First-principles data

crystal	space group	measured	functional	remark	result
Yb7Ni4Sn13	#83	-	r²SCAN	-	elastic stiffness C16 2.7 GPa
scheelite samarium vanadate	-	-	r²SCAN	-	elastic stiffness C16 26.8 GPa
2H-molybdenum ditelluride	#194	C33 = 54 GPa (Raman interlayer breathing mode frequencies), C44 = 25 GPa (Raman interlayer shear mode frequencies)	r2SCAN+rVV10	-	elastic stiffness C11 129 GPa; elastic stiffness C12 32.6 GPa; elastic stiffness C13 11.5 GPa; elastic stiffness C33 43.5 GPa; elastic stiffness C44 18.1 GPa
C13H15ClN2O	P21	-	r2SCAN+rVV10	-	elastic stiffness C46 0.4 GPa
Hf2TaAu	P4/mmm	-	r²SCAN	elastically unstable	elastic stiffness C11 149 GPa; elastic stiffness C12 181 GPa; elastic stiffness C13 143 GPa; elastic stiffness C33 125 GPa; elastic stiffness C44 82.7 GPa; elastic stiffness C66 51.5 GPa
Y4CuSeS2	P2/m	-	r²SCAN	-	elastic stiffness C11 133 GPa; elastic stiffness C12 44.4 GPa; elastic stiffness C13 61.9 GPa; elastic stiffness C22 142 GPa; elastic stiffness C23 64.8 GPa; elastic stiffness C33 115 GPa
Mg3MnTe4	Pmn21	-	r2SCAN+rVV10 and HSE06	-	elastic stiffness C44 10.5 GPa; elastic stiffness C55 10.6 GPa; elastic stiffness C66 12.0 GPa
BaAu4Al4	I4/m	-	r²SCAN	-	elastic stiffness C11 132 GPa; elastic stiffness C12 83.6 GPa; elastic stiffness C13 45.4 GPa; elastic stiffness C33 194 GPa; elastic stiffness C44 30.7 GPa; elastic stiffness C66 55.6 GPa